wurtzite BeSe (P6$_3$mc) | r2SCAN meta-GGA | net magnetization 0.0 Bohr magnetons per atom
Fe2 Nb3 W1 (P4/mmm), ferromagnetic configuration | SCAN | net magnetization 0.4 Bohr magnetons per atom
B2 Cr1 V1 (Amm2) | r2SCAN meta-GGA | net magnetization 0.0 Bohr magnetons per atom
Zr4Fe2N (Fd-3m) | r2SCAN meta-GGA | net magnetization 0.0 Bohr magnetons per atom
Eu1 I4 Sn1 (P2/m) | r2SCAN+rVV10 | net magnetization 1.2 Bohr magnetons per atom
Ru1 Si1 Ti1 (Pnma) | r2SCAN+rVV10 | net magnetization 0.0 Bohr magnetons per atom
Cu1 F6 Pt1 (Cc) | r2SCAN+U | net magnetization 0.1 Bohr magnetons per atom
Ba4 Cu1 Pd3 (Pmm2) | r2SCAN+rVV10 | net magnetization 0.0 Bohr magnetons per atom
Au1 Cs1 Mn1 Te2 (Cmme) | HSE06 hybrid DFT (remark: not the ground state) | net magnetization 1.0 Bohr magnetons per atom
Fe3Ni3Ga2 (Pmmm) | r2SCAN meta-GGA | net magnetization 0.0 Bohr magnetons per atom
Gd1 O4 V1 (P4/nbm) | r2SCAN meta-GGA | net magnetization 1.2 Bohr magnetons per atom
TlMnAlF6 (P312) | r2SCAN+U | net magnetization 0.6 Bohr magnetons per atom
Co1 Fe1 Ti1 Zn1 (P$\bar{4}$m2) | r2SCAN meta-GGA | net magnetization 0.1 Bohr magnetons per atom
Dy2 Ge4 Ta3 (P2$_1$/c) | r2SCAN meta-GGA (remark: 4f moments left out) | net magnetization 0.0 Bohr magnetons per atom
ZrCoBe (P63/mmc) | r2SCAN+rVV10 | net magnetization 0.0 Bohr magnetons per atom
H6SiC3ONF5 (Pnma) | r2SCAN meta-GGA | net magnetization 0.0 Bohr magnetons per atom
Cl6 Fe1 K1 Mn1 (P312) | r2SCAN+U+rVV10 | net magnetization 0.0 Bohr magnetons per atom
C1 Co1 Cr1 Fe1 Y1 (Pmmm), biaxially strained by -4.5% in the (001) plane, cell otherwise fixed | HISS | net magnetization 1.0 Bohr magnetons per atom
Ca2BiI (Fd-3m) | r2SCAN+rVV10 | net magnetization 0.0 Bohr magnetons per atom
Ir1 Mn3 Rh1 Se8 (Cm) | DFT (PBEsol) (remark: not the ground state) | net magnetization 0.8 Bohr magnetons per atom
Co2 Fe2 Ni1 Pt1(10$\bar{1}$0) slab (P$\bar{3}$m1), 14.0 Å thin film | DFT (PBEsol) | net magnetization 1.7 Bohr magnetons per atom
LaCuO3 (R-3c) | r2SCAN meta-GGA | net magnetization 0.0 Bohr magnetons per atom
Cu1 Li1 O12 P4 (Cc) | r2SCAN meta-GGA | net magnetization 0.0 Bohr magnetons per atom
F6 Sr1 V1 (R$\bar{3}$m), biaxially strained by +1% in the (11$\bar{2}$0) plane | DFT (PBEsol) | net magnetization 0.1 Bohr magnetons per atom
Sc2CuGe (P21/m) | r2SCAN meta-GGA | net magnetization 0.2 Bohr magnetons per atom
Fe1 Ga1 Mn1 V1 (P4$_2$/mmc) | r2SCAN meta-GGA (remark: doubtful: the cell isn't fully relaxed) | net magnetization 0.9 Bohr magnetons per atom; vs experimental value: Fe1 Ga1 Mn1 V1 (alloy, disordered L2_1-type Heusler, Fe/Mn mixed 50:50, Fm-3m): saturation moment per atom = 0.23 μB (5 K, isothermal magnetization)
F6 Pu1 Sc1 (Fm$\bar{3}$m) | r2SCAN+U | net magnetization 0.6 Bohr magnetons per atom
KMnP3O9 (R3) | r2SCAN+U | net magnetization 0.0 Bohr magnetons per atom
Ni1 Ta1 Te5 (Cmcm) | r2SCAN+rVV10 | net magnetization 0.0 Bohr magnetons per atom
L21 Fe$_2$MnGa | HSE12s (remark: not the ground state) | net magnetization 2.7 Bohr magnetons per atom
As4 Ga3 In1 (Pmn2$_1$) | r2SCAN meta-GGA | net magnetization 0.0 Bohr magnetons per atom
C10H8Br2Cl2CuN2 (P21/c) | r2SCAN+rVV10 | net magnetization 0.0 Bohr magnetons per atom